| formula | symmetry | case | measured | method | remark | result |
|---|---|---|---|---|---|---|
| NaTa3O8 | Ibam | F on O's site, site 8j at 0.01 0.83 0, in the growth that favours it most | - | r²SCAN with HSE06 band edges | further charges may be stable | defect formation energy at the valence band maximum (q = +1) -3.43 eV |
| LaGaWO6 | P312, #149 | - | - | DD-RSH-CAM | - | calculated lowest direct band-gap energy E_dir 5.446 eV |
| cubic PbHfO3 | Pm-3m, #221 | - | PbHfO3 (perovskite, Pbam): band gap = 3.4 eV (optical measurement) | G₀W₀@r²SCAN | - | bandgap calculated with G0W0 3.72 eV |
| TlV3O8(10-2) surface | P21/m, #11 | - | - | r2SCAN | - | surface energy 0.27 J/m² |
| C14H19N | P-1, #2 | - | - | r²SCAN+rVV10 | - | V_zz at the N nucleus -10.7 ×10²¹ V/m²; EFG asymmetry parameter η at the N site 0.18; unsigned quadrupole coupling constant (QCC) of N 5.29 MHz; highest-frequency N NQR line 4.21 MHz |
| Ni2CuTeS5 | Cm, #8 | - | - | HISS+SOC | - | N(E) within ~0.4 eV of E_F 0.353 states/eV per atom |
| Ca3SiO | Imma, #74 | calcium vacancy defect, site 8g at 0.25 0.52 0.25 | - | HSE06 | - | (1-/0) CTL above the VBM 0.00 eV; (1-/0) CTL below the CBM 0.59 eV; (2-/1-) CTL above the VBM 0.01 eV; (2-/1-) CTL below the CBM 0.58 eV |
| Cs4PbNp3O12 | Im-3m, #229 | - | - | r²SCAN+U | - | net magnetization 0.00 μB/atom |
| SnSb4As3(10-14) surface | R3m, #160 | - | - | r2SCAN | - | surface energy 0.23 J/m² |
| Sc4TiN5 | I4/mmm, #139 | - | - | r2SCAN | - | bulk modulus B 226 GPa |
| Y4GaAsS2 | P2/m, #10 | - | - | r2SCAN | - | CIELAB lightness L* 65; CIELAB a* 1; colour coordinate b* 4; C* value in CIELAB color space 4 |
| K2AgAsO4 | I-4, #82 | - | - | r2SCAN | - | V_zz at the Ag nucleus 14.0 ×10²¹ V/m²; EFG asymmetry parameter η at the Ag site 0.00; V_zz at the As nucleus 0.66 ×10²¹ V/m²; EFG asymmetry parameter η at the As site 0.00; unsigned quadrupole coupling constant (QCC) of As 4.95 MHz; highest-frequency As NQR line 2.48 MHz |
| BaPtAs2 | Cmcm, #63 | - | - | r2SCAN | - | ε_1 at 633 nm 0.63; ε_2 at 633 nm 12 |
| β-(InxGa1−x)2O3 (x = 0.125)/β-(InxGa1−x)2O3 (x = 0.25) heterojunction on β-In0.25Ga1.75O3(010) | - | - | - | a dielectric-dependent hybrid+SOC | - | E_c(second layer) - E_c(first layer) -0.231 eV; calculated band gap of the first layer 4.747 eV; calculated band gap of the second layer 4.449 eV |
| Bi3AsTe6 | R3m | - | - | r2SCAN | - | DOS effective mass of electrons m_de 0.38 m₀; valence-band DOS effective mass 0.10 m₀; average hole effective mass (r2SCAN) 0.10 m₀; smallest vertical gap to the next band up among states near the conduction band edge 0.14 eV; effective electron mass m_n* in the direction of lowest mass 0.24 m₀; effective electron mass m_n* in the direction of largest mass 0.68 m₀ |
| Te(100) surface | C2/m, #12 | terminated by a half-occupied layer of Te, with Te and Te beneath | - | r²SCAN+rVV10 | - | change in distance of the outermost Te atoms from the slab midplane on relaxation -0.35 Å |
| MnSnGeCl6 | P-31c, #163 | - | - | r²SCAN+U+rVV10 shifted to the HSE06 gap | - | RI at 589 nm (polarization ⊥ c) 2.24; index of refraction along c at a wavelength of 589 nm 2.23 |
| LiSbF6 | R-3, #148 | - | - | r2SCAN | - | m_n* parallel to the (001) plane 1.1 m₀; m_e* along c 0.97 m₀ |
| YZnSn | P63/mmc, #194 | +0.5% biaxial strain in the (0001) plane | - | AM05 | - | N(E) within ~0.2 eV of E_F 0.467 states/eV per atom |
| Rb2AcLaS4 | P2/m, #10 | chlorine replacing sulfur (next to 2 Ac, 1 La and 3 Rb), 1 in 16 | - | PBEsol | - | substitutional energy 0.32 eV |
| C4H8Cl3MnN | Cmc21 | - | - | r²SCAN+rVV10 shifted to the HSE06 gap | - | static refractive index n(0) 1.68; optical dielectric constant 2.81; refractive index n (λ = 589 nm) 1.70; long-wavelength birefringence 0.110; birefringence value (Δn) at λ = 589 nm 0.119; Abbe number (ν_d) 49 |
| Y2AgSn | Fm-3m, #225 | - | - | r2SCAN | - | bulk modulus B 72 GPa |
| Ba3Mg2Cu2P4 | P-3m1 | holes | - | r²SCAN+SOC | The undoped crystal's own electrons and holes change the coefficient by 10 μV/K or more up to 10¹⁸ per cm³ at 300 K, up to 10¹⁹ at 600 K and up to 10²⁰ at 900 K, and the second set's often at heavier doping and lower temperature too. Those values hang on the gap, and on giving electrons and holes the same relaxation time. r2SCAN usually makes a gap too narrow. HSE06 gives these bands a gap of 0.72 eV | thermopower S with 1e+18 carriers/cm³ at 900 K 54 μV/K; thermopower S with 1e+19 carriers/cm³ at 900 K 88 μV/K; thermopower S with 1e+20 carriers/cm³ at 900 K 167 μV/K; thermopower S with 1e+21 carriers/cm³ at 900 K 73 μV/K |
| KSrBO3 | P63/mmc, #194 | - | - | r2SCAN | - | V_zz at the K nucleus 5.61 ×10²¹ V/m²; EFG asymmetry parameter η at the K site 0.00; unsigned quadrupole coupling constant (QCC) of K 8.18 MHz; highest-frequency K NQR line 4.09 MHz; V_zz at the Sr nucleus -4.81 ×10²¹ V/m²; EFG asymmetry parameter η at the Sr site 0.00 |
| Ca8AsP3I4 | R-3m, #166 | hydrogen interstitial defect, in the growth that favours it most | - | r²SCAN+rVV10 with HSE06 band edges | - | formation energy with the Fermi level at midgap 1.10 eV |
| CaFeOSe | Cmc21, #36 | - | - | r²SCAN shifted to the HSE06 gap | - | static refractive index n(0) 2.18; optical dielectric constant 4.77; refractive index n (λ = 589 nm) 2.28; long-wavelength birefringence 0.119; birefringence value (Δn) at λ = 589 nm 0.155; Abbe number (ν_d) 15 |
| Mg2In | P-1, #2 | - | - | r2SCAN | - | elastic stiffness constant C11 80.2 GPa; elastic stiffness constant C12 32.1 GPa; elastic stiffness constant C13 24.5 GPa; elastic stiffness constant C22 66.2 GPa; elastic stiffness constant C23 37.5 GPa; elastic stiffness constant C33 71.8 GPa |
| CsRbLi2SnSe4 | P2, #3 | - | - | PBEsol | - | volume 29.9 Å³/atom |
| V2RuN | R3m | - | - | r2SCAN | - | resistivity–mean free path product along the worst axis 13.7 ×10⁻¹⁶ Ω m² |
| C14 Laves phase KAu2 | - | - | - | r2SCAN | - | ε_1 at 633 nm -0.15; ε_2 at 633 nm 6.7 |
| Pm-3m Ca3PN(110) on Fd-3m Si(110) | - | - | - | r²SCAN+rVV10 with HSE06 band edges | - | E_v(film) - E_v(substrate) 0.0758 eV; E_c(film) - E_c(substrate) 0.578 eV |
| CrMn2Ru | P4/mmm, #123 | - | - | r²SCAN+SOC | - | magnetocrystalline anisotropy energy per unit volume 0.37 MJ/m³; MAE 0.043 meV per magnetic atom; anisotropy field B_a 1.1 T; magnetic hardness parameter κ 0.79; BH_max limit 149 kJ/m³; spin part of the magnetisation 0.87 T |